Simulation summary

| Formula | Symmetry | System | Method | Cell volume per atom [A^3/atom] | experiment |
|---|---|---|---|---|---|
| Zn2Au2Ba | No. 129 | - | r²SCAN | 23 | - |
| CdSbP | C2 | +1% uniaxial strain along [100] | HSE | 27 | - |
| Sr(OH)Br·4H2O | No. 2 | - | r²SCAN+rVV10 | 10 | - |
| lawsonite (CaAl2Si2O7(OH)2·H2O) | No. 62 | - | r²SCAN | 9 | volume 8.86 Å³/atom (215 K, diffraction) |
| PbHg2SiAs4 | No. 121 | - | GGA-PBEsol | 27 | - |
| ZrAl5 | Cmmm | - | r²SCAN | 17 | - |
| Tl2BaThS4 | P2/m | - | r²SCAN+rVV10 | 30 | - |
| Ga3Cd7Sb3S7 | No. 25 | - | r²SCAN | 26 | - |
| Ni2RuW | No. 123 | - | MS-B86bl | 12 | - |
| BSi2P | I-42d | at 4 GPa | PET-MAD-S 1.6 (machine-learned potential) | 15 | - |
| Sc3Ru2Cu | Cmmm | - | r²SCAN | 16 | - |
| FeLiRb2F6 | No. 225 | - | r²SCAN+U | 14 | FeLiRb2F6 (R-3m): volume 14.37 Å³/atom (diffraction) |
| W2NiLa6O13Cl5 | No. 2 | - | r²SCAN+rVV10 | 15 | - |
| Nb2.25Ti0.75B4 | Immm | random alloy | r²SCAN | 10 | - |
| Ca8Te3SeH8 | No. 12 | - | SevenNet-0 (machine-learned potential) | 19 | - |
| In2Ti2N | No. 166 | - | r²SCAN | 16 | - |
| MgPb5Se3S3 | No. 123 | - | GGA-PBEsol | 26 | - |
| SrTaO2N | Pc | - | r²SCAN | 13 | - |
| Ge3AsTe6 | No. 11 | - | r²SCAN+D4 | 29 | - |
| InPd4Ni | No. 65 | - | r²SCAN | 15 | - |
| In2Al6As7Sb | P3m1 | - | PET-OMat-S (machine-learned potential) | 26 | - |
| 4H-ZnS | P63mc | -2% uniaxial strain along [1-100] | Stillinger-Weber (force field) | 20 | unstrained ZnS (4-layer polytype, P63mc): volume 19.81 Å³/atom (diffraction) |
| In2ScKBr6 | No. 146 | - | r²SCAN | 36 | - |
| D019 InTi3 | - | -0.5% (0001) biaxial strain | r²SCAN | 18 | - |